Calculated properties

| crystal | space group | method | remark | bulk over shear modulus | longitudinal sound speed [km/s] | transverse sound speed [km/s] | mean sound speed [km/s] | Debye temperature [K] | minimum lattice thermal conductivity [W/(m K)] | measured |
|---|---|---|---|---|---|---|---|---|---|---|
| rhombohedral BaAu₄In₂Bi intermetallic | R3̄m | DFT-r2SCAN | metallic, and in good metals electrons carry most of the heat | 3.91 | 2.76 | 1.20 | 1.36 | 138 | 0.33 | - |
| Sr2AgF6 | Cmce | DFT-r2SCAN | - | 2.27 | 4.81 | 2.53 | 2.83 | 337 | 0.88 | - |
| LaPtAlO6 | P312 | DFT-r2SCAN | - | 2.81 | 5.79 | 2.84 | 3.19 | 405 | 1.2 | - |
| triclinic La₃Y₂In intermetallic | P1̄ | DFT-r2SCAN | metallic, and in good metals electrons carry most of the heat | 2.02 | 3.16 | 1.73 | 1.93 | 179 | 0.36 | - |
| MnCr3(PO4)6 | P1 | r2SCAN+U | - | 1.35 | 6.45 | 3.94 | 4.35 | 564 | 1.5 | - |
| La3In5S12 | Ia-3d | r2SCAN+rVV10 | - | 2.81 | 4.77 | 2.34 | 2.63 | 268 | 0.62 | - |
| tetragonal Ru₂ZrGa intermetallic | P4/mmm | DFT-r2SCAN | metallic, and in good metals electrons carry most of the heat | 2.38 | 5.71 | 2.96 | 3.32 | 398 | 1.1 | - |
| monoclinic strontium yttrium fluoride SrYF₅ | C2/c | DFT-r2SCAN | - | 2.59 | 5.16 | 2.60 | 2.92 | 364 | 1.0 | - |
| orthorhombic NbCrFe intermetallic | Amm2 | DFT-r2SCAN | metallic, and in good metals electrons carry most of the heat | 2.38 | 5.85 | 3.04 | 3.40 | 423 | 1.2 | - |
| triclinic GaPTeSe₃ | P1 | r2SCAN+rVV10 | - | 1.61 | 3.06 | 1.78 | 1.98 | 195 | 0.40 | - |
| orthorhombic Hf₂Zn₃Ga₃ intermetallic | Pmmm | DFT-r2SCAN | metallic, and in good metals electrons carry most of the heat | 1.49 | 4.77 | 2.84 | 3.14 | 371 | 0.91 | - |
| hexagonal scandium tungsten boride ScWB₄ | P6/mmm | DFT-r2SCAN | metallic, and in good metals electrons carry most of the heat | 1.17 | 8.26 | 5.22 | 5.74 | 817 | 2.4 | - |
| orthorhombic bismuth magnesium iridium oxide BiMg₂IrO₈ | Cmmm | DFT-r2SCAN | - | 2.01 | 5.81 | 3.17 | 3.54 | 466 | 1.3 | - |
| orthorhombic magnesium gallium tin sulfide MgGaSnS₄ | Imma | DFT-r2SCAN | metallic, and in good metals electrons carry most of the heat | 2.31 | 5.51 | 2.89 | 3.23 | 347 | 0.82 | - |
| cubic Sr₂MgMoO₆ | - | DFT-r2SCAN | - | 1.58 | 7.09 | 4.15 | 4.60 | 594 | 1.6 | - |
| Cu3Bi | Pm-3m | DFT-r2SCAN | metallic, and in good metals electrons carry most of the heat | 3.88 | 3.61 | 1.58 | 1.79 | 213 | 0.60 | - |
| orthorhombic scandium rhodium phosphide ScRhP | Pnma | DFT-r2SCAN | metallic, and in good metals electrons carry most of the heat | 1.86 | 6.78 | 3.79 | 4.22 | 509 | 1.3 | ScRhP (P-62m): Debye temperature 287 K (polycrystal, calorimetric, T^3 term of heat capacity) |
| monoclinic ordered Ba₂.₅Ca₀.₅Au₂ | C2/m | DFT-r2SCAN | metallic, and in good metals electrons carry most of the heat | 2.24 | 2.28 | 1.20 | 1.35 | 116 | 0.22 | - |
| orthorhombic zirconium chromium silicide ZrCrSi | Pnma | DFT-r2SCAN | metallic, and in good metals electrons carry most of the heat | 1.41 | 6.51 | 3.93 | 4.34 | 508 | 1.2 | - |
| orthorhombic NaEuAsS₄ | Ama2 | DFT-r2SCAN | - | 1.87 | 3.87 | 2.16 | 2.40 | 248 | 0.55 | - |
| cubic titanium iridium silicide Ti₄Ir₇Si₆ | Im3̄m | DFT-r2SCAN | metallic, and in good metals electrons carry most of the heat | 2.19 | 5.73 | 3.05 | 3.41 | 417 | 1.1 | - |
| cubic barium antimonide Ba₄Sb₃ | I4̄3d | r2SCAN+rVV10 | metallic, and in good metals electrons carry most of the heat | 1.98 | 3.10 | 1.71 | 1.90 | 165 | 0.31 | - |
| hexagonal Mg₆PtAu₂ intermetallic | P6̄2m | DFT-r2SCAN | metallic, and in good metals electrons carry most of the heat | 2.76 | 3.93 | 1.94 | 2.18 | 243 | 0.61 | - |
| rhombohedral palladium bismuth selenide Pd₆BiSe | R3̄m | DFT-r2SCAN | metallic, and in good metals electrons carry most of the heat | 7.84 | 3.74 | 1.23 | 1.40 | 164 | 0.53 | - |